First-principles data

compound & symmetry & system & theory & remark & result & lab value \\
\hline
Cd$_{4}$SeS$_{2}$Te & #8 & - & DFT-HSE06 & - & calculated band-gap energy 1.2 eV & - \\
La$_{4}$Ag$_{3}$O$_{4}$S$_{4}$ & #121 & - & DFT-r2SCAN & - & average partial charge on silver by Bader partitioning 0.35 e; average partial charge on lanthanum by Bader partitioning 2.07 e; average partial charge on oxygen by Bader partitioning -1.33 e; average partial charge on sulfur by Bader partitioning -1.00 e & - \\
NaZr$_{2}$TiF$_{11}$ & #12 & - & r2SCAN+U & - & nearest-neighbour bond length d(Zr–F) 1.96 Å; nearest-neighbour bond length d(Ti–F) 2.10 Å; nearest-neighbour bond length d(Na–F) 2.21 Å & - \\
ilmenite-type magnesium metagermanate & - & uniaxial [0001] strain of -1% & DFT-r2SCAN & - & lattice constant a 4.951 Å; cell parameter along the c axis 13.61 Å; ρ 4.998 g cm⁻³; mean nearest-neighbor separation 1.892 Å; d$_{min}$(O–first shell) 1.861 Å; longest O–neighbour distance in the first coordination sphere 2.166 Å & unstrained MgGeO3 (R-3): a = 4.937, c = 13.741 Å (298 K, X-ray powder diffraction); unstrained MgGeO3 (ilmenite, R-3): density = 4.97 g/cm³ \\
Y$_{6}$SnSb$_{5}$ & #12 & - & r2SCAN+rVV10 & - & Im ε$_{inter}$ at ħω = 0.5 eV 30; Im ε$_{inter}$ at ħω = 0.75 eV 20; Im ε$_{inter}$ at ħω = 1 eV 14; Im ε$_{inter}$ at ħω = 1.25 eV 12; Im ε$_{inter}$ at ħω = 1.5 eV 11; Im ε$_{inter}$ at ħω = 2 eV 8.6 & - \\
B$_{3}$AsSe$_{2}$ & #164 & - & r2SCAN+rVV10 & - & volume per atom 15 Å^3/atom & - \\
KNaLi$_{2}$S$_{2}$ & #99 & barium atom occupying a potassium lattice site, 1 in every 4 substituted & DFT-PBEsol & - & substitution energy E$_{sub}$ 0.3 eV & - \\
film of hexagonal V$_{2}$AlC(0001) on trigonal Cs$_{2}$PtC$_{2}$(10$\bar{1}$0) & - & - & r2SCAN+rVV10 with HSE06 band edges & this method failed a lab check: a barrier's change between two metals on one substrate & Schottky barrier to the conduction band 1.48 eV; Schottky barrier to the valence band 0.04 eV & - \\
Al$_{8}$P$_{6}$AsSb & #38 & neutral hydrogen in an interstitial position, calculated in a cell of 32 atoms & DFT-HSE06 & - & calculated largest spacing between adjacent energy levels near the Fermi level 1.563 eV; calculated electronic gap between occupied and empty levels 0.000 eV & - \\
a-Te$_{0.59}$Si$_{0.22}$Ge$_{0.19}$ & - & - & r2SCAN with HSE06's shift & a learned potential made the glass; this method failed a lab check: Tauc gap, between like materials & calculated optical band gap (Tauc) 0.818 eV & - \\
a-Si$_{0.7}$W$_{0.15}$Zr$_{0.15}$O$_{x}$ & - & - & DFT-r2SCAN & a learned potential made the glass & ε(0) 6.579 & - \\
CuMn$_{3}$O$_{8}$ & #166 & - & r2SCAN+U & - & nearest-neighbour bond length d(Mn–O) 1.90 Å; nearest-neighbour bond length d(Cu–O) 1.93 Å & - \\
Ac3ZnFe2O9 & P-3m1 & - & r2SCAN+U & - & absolute local spin moment on Fe including SOC 3.74 μ_B; total spin magnetic moment with spin-orbit coupling 8.99 μB per formula unit & - \\
cubic Sc2O3 & Ia-3 & vacancy of Sc next to interstitial H & DFT-r2SCAN & - & E(0/2−) - E$_{VBM}$ 0.66 eV; E(2−/4−) - E$_{VBM}$ 4.32 eV & - \\
Y6Ir3CoNi2Zn3 & Imm2 & -0.75% uniaxial strain along [001] & DFT-PBEsol & - & density of states within about 0.4 eV of the Fermi energy 0.670 states/eV per atom; E(ε) − E(0) 0.413 meV atom⁻¹; uniaxial stress (tension positive) -0.856 GPa & - \\
K2Li2IrO4 & C2/m & - & DFT-r2SCAN & - & effective valence band density of states (300 K) 1.8e+20 per cm³; valence-band separation E$_{v1}$ − E$_{v2}$ within the VBM spin channel 0.45 eV; energy distance to the opposite-spin VBM 0.15 eV & - \\
RhZn$_{6}$ & #65 & - & DFT-r2SCAN & - & heat of formation -0.2 eV/atom & - \\
Ag$_{2}$Ga$_{2}$STe$_{3}$ & #5 & - & DFT-PBEsol & - & lowest zone-center optical phonon frequency (negative if imaginary) 27.79 cm^-1 & - \\
Y$_{2}$IrPd$_{3}$Ge$_{4}$ & #99 & - & DFT-r2SCAN & - & unscreened Drude plasma frequency ħω_p 4.49 eV; minimum principal-axis bare plasma energy ħω_p,min 2.69 eV; lowest plasmon energy 15.84 eV; quasi-static Q$_{LSPR}$ (−ε$_{1}$/ε$_{2}$) at 633 nm 0.59; opaque-surface solar absorptance α$_{sol}$ 40 %; visible light transmission (VLT) through a 10 nm film 44 % & - \\
Ba$_{2}$Mg$_{4}$ZnGa$_{3}$ & #115 & - & DFT-r2SCAN & - & electron occupation of the 5p subshell per barium atom 6.0; barium 5p band centre (filled states only, Fermi level at zero) -13.59 eV; electron occupation of the 3d subshell per zinc atom 10; zinc 3d band centre (filled states only, Fermi level at zero) -7.37 eV; electron occupation of the 4s subshell per gallium atom 1.7; gallium 4s band centre (filled states only, Fermi level at zero) -5.88 eV & - \\
La$_{2}$Pd$_{3}$Zn$_{2}$ & #12 & - & DFT-r2SCAN & - & density of states at the Fermi level 0.57 per eV per atom & - \\
TiIr$_{4}$Al$_{3}$ & #139 & - & DFT-r2SCAN & - & volume-normalised absorption cross-section of a small spherical particle in water over 400–700 nm 11 μm²/μm³; volume-normalised absorption cross-section of a small spherical particle in water over 700–1350 nm 4.5 μm²/μm³ & - \\
BiTcO$_{4}$F & #12 & - & DFT-r2SCAN & - & heat of formation -1.6 eV/atom & - \\
Hg$_{10}$GeTcSe$_{4}$S$_{8}$(0 0 1) & #1 & - & r2SCAN+rVV10 & perhaps lowered by a distortion & surface energy σ 0.3 J m-2 & - \\